Compound, Space group, System, Method, Remark, Result, expt.
beta-NiUO4, -, -, hybrid DFT (HSE06), -, maximum absolute site-projected moment within Ni spheres 1.71 μB, -
BaCaAuN, No. 63, -, hybrid DFT (HSE06), -, computed band gap Eg 0.00 eV, -
BaSrMgSb2, Cmc21, -, r²SCAN+rVV10 and r²SCAN, -, "maximum squared thickness-shear coupling factor 15.2 %; maximum effective transverse piezoelectric coefficient e31,f 0.96 C m⁻²; highest piezoelectric harvester figure of merit 5.9 GPa", -
Sr4Ga3Al, Pmm2, -, DFT (r2SCAN), -, electronic density of states at the Fermi level N(EF) 0.80 per eV per atom, -
In4SbTe3, I4/mmm, -, r²SCAN+rVV10, -, closest In–Sb contact distance 3.02 Å; closest In–Te contact distance 3.07 Å, -
NiAsO3, No. 1, -, hybrid DFT (HSE06), -, "ω_max(Γ) in HSE06 without LO-TO splitting 880 cm^-1; maximum IR mode intensity calculated with HSE06 581 km/mol per formula unit; volume-normalized sum of all IR mode intensities calculated with HSE06 50.96 km/mol per Å³; HSE06 IR intensity ratio I_max/ΣI 19 %; ν (strongest IR line, HSE06) 708 cm^-1", -
ZnCrF6, No. 148, -, HISS, -, computed band gap Eg 4.50 eV, -
Ca7CuPt2O12, No. 5, "(100) surface plane, half a layer of O termination above half a layer of O and 2 Ca, from the bulk band edges", DFT (r2SCAN), -, E_vac − E_CBM 4.30 eV, -
V3Fe8Al, No. 156, -, DFT (r2SCAN), -, site-resolved magnetic moment (Al) -0.09 μB, -
MnTi2Te6, No. 12, -, r²SCAN with spin–orbit coupling, -, Mn orbital moment for magnetization along the b axis 0.060 μB; Ti orbital moment for magnetization along the b axis -0.003 μB, -
Sr2AlGe, No. 38, -, DFT (r2SCAN), -, elastic modulus c44 26.0 GPa; elastic modulus c55 27.6 GPa; elastic modulus c66 37.0 GPa, -
TiAs2, Pnnm, -, DFT (r2SCAN), -, Tc using a Morel–Anderson pseudopotential μ* of 0.10 0.00 K; Tc using a Morel–Anderson pseudopotential μ* of 0.16 0.00 K, -
BaYMgNbO6, No. 1, -, hybrid DFT (HSE06), -, high-frequency dielectric constant ε∞ 4.10; refractive index 2.03; birefringence 0.048; optical reflectivity at photon energies below Eg 0.115; clamped-ion polarisability 15.5 Å³ per formula unit, -
loellingite FeAs2, -, P = 8 GPa, DFT (r2SCAN), -, elastic-constant Debye temperature TD 572.0 K, "FeAs2 (Pnnm) at ambient pressure: Debye temperature 510 K (single crystal, calorimetric, specific heat)"
alpha-CaF2, -, defect pair of a F interstitial and Ca-site Y, hybrid DFT (HSE06), the host may rearrange around Y_Ca–F_i(-2); the host may rearrange around Y_Ca(-1), E_bind for Y_Ca^- + F_i^- → (Y_Ca–F_i)^2- (> 0 is attractive) -0.16 eV, -
HfZr2Pd4Sb4, No. 6, -, DFT (r2SCAN), -, ħω_p 1.18 eV; root-mean-square Fermi velocity 2.49 ×10⁵ m/s; ρλ 98.7 ×10⁻¹⁶ Ω m²; smallest intraband plasma frequency 0.70 eV; maximum plasma frequency 1.58 eV; ρλ product along the best axis 64.9 ×10⁻¹⁶ Ω m², -
La3AgSiS7, P63, "(10-10) surface, ending in half a plane of Ag over S", DFT (r2SCAN), -, surface energy per unit area 0.69 J m⁻², -
ScPdAu, No. 107, -, DFT (r2SCAN), -, CIELAB lightness 66; CIELAB red-green coordinate a* -10; CIE b* -6; chroma (C*ab) 12, -
Zr6CoAs2, No. 189, -, DFT (r2SCAN), -, average vibrational frequency of the zirconium atoms 158 cm^-1; average vibrational frequency of the cobalt atoms 162 cm^-1; average vibrational frequency of the arsenic atoms 171 cm^-1, -
Mn3CoNi12, P4/mmm, -, SevenNet-0 (machine-learned potential), -, volume 11.2 Å3/atom, -
SiS2, No. 14, S interstitial, r²SCAN+rVV10 with HSE06 band edges, -, charge-state transition level (+/0) referenced to the VBM 0.79 eV; charge-state transition level (+/0) under the CBM 3.29 eV; charge-state transition level (0/2−) referenced to the VBM 3.43 eV; charge-state transition level (0/2−) under the CBM 0.65 eV, -
CsCl-type RuSi, No. 221, "Ru-site Sb, on 1 of 16 sublattice sites", rMS-RPBEl, -, substitution energy 6.65 eV, -
Ag4Mn3O8, R32, -, "r²SCAN+U, with HSE06's ε∞", -, highest optical phonon frequency for q → 0 including the nonanalytic term 656 cm^-1, -
Sc2SeS2, No. 71, "S interstitial, under the most favorable growth conditions for the defect", r²SCAN with HSE06 band edges, -, "formation energy (charge 0, Fermi level at VBM) 1.05 eV; formation energy (charge -1, Fermi level at VBM) 3.00 eV", -